DFT results

La2Ni3AuSi4 [P-4m2] / r2SCAN meta-GGA / states at the Fermi level 0.46 per eV per atom
Er2Ni2In [P4/mbm] / r2SCAN meta-GGA / nearest neighbours (Ni–Ni) 2.46 Å / nearest neighbours (Er–Ni) 2.78 Å / nearest neighbours (Ni–In) 2.92 Å
Ba3Al2As4 [Pnma], absolute temperature 600 K / r2SCAN+rVV10 / lattice thermal conductivity (a) 0.61 W/(m K) / lattice thermal conductivity (b) 0.76 W/(m K) / lattice thermal conductivity (c) 0.68 W/(m K)
AgPd2F6 [P42/mnm] / r2SCAN meta-GGA / density 5.63 g/cm³
LaTiO [P4/nmm] / MACE-MPA-0 (machine-learned potential) / lowest optical phonon at the zone centre (negative if imaginary) 77.95 cm⁻¹
Sr2Zn3AlSi4 [P-4m2] / r2SCAN meta-GGA / plasma frequency 4.79 eV / rms Fermi velocity 9.86 ×10⁵ m/s / resistivity times mean free path 23.6 ×10⁻¹⁶ Ω m² / lowest plasma frequency 1.12 eV / highest plasma frequency 5.81 eV / resistivity times mean free path along best axis 16.4 ×10⁻¹⁶ Ω m²
InSb-IV [Cmcm], +2.4% uniaxial strain along [001] / MACE-MPA-0 (machine-learned potential) (remark: doubtful: it relaxed to a cell whose proportions differ from the given one's by over 8%) / volume 29.9 Å³ per atom [experiment: unstrained InSb (F-43m): volume = 33.98 Å³/atom (diffraction)]
velikite (Cu2HgSnS4), biaxially strained by -1% in the (001) plane / DFT (PBEsol) / energy relative to the unstrained cell 1.014 meV/atom / mean in-plane stress, positive in tension -0.744 GPa
CaMg5Al2 [C2/m] / HSE03 / density of states within about 0.4 eV of the Fermi level 0.318 states/eV per atom
Cu2ZrO4 [I41/a] / r2SCAN+rVV10 / density 6.64 g/cm³ / energy above competing phases 28 meV/atom / cohesive energy 5.72 eV/atom
Ca2V2O7 [P-1] / r2SCAN meta-GGA / depth of the self-trapped electron's level 1.80 eV / electron self-trapping energy 0.86 eV / self-trapping energy of an electron on a metal or metalloid 0.86 eV
YCuOSe [P4/nmm], V on Cu's site / HSE06 hybrid DFT / transition level above valence band (+2/+1) 0.38 eV / transition level below conduction band (+2/+1) 2.05 eV / transition level above valence band (+1/0) 1.52 eV / transition level below conduction band (+1/0) 0.91 eV / transition level above valence band (0/-1) 1.93 eV / transition level below conduction band (0/-1) 0.50 eV